The element Cl has an electron affinity of 3.61 eV.

What is the electron affinity of Ar? It is zero or negative, since the atom doesn't bind an extra electron.

The electron affinity of K is 0.50 eV.

Ca's electron affinity is 0.025 eV.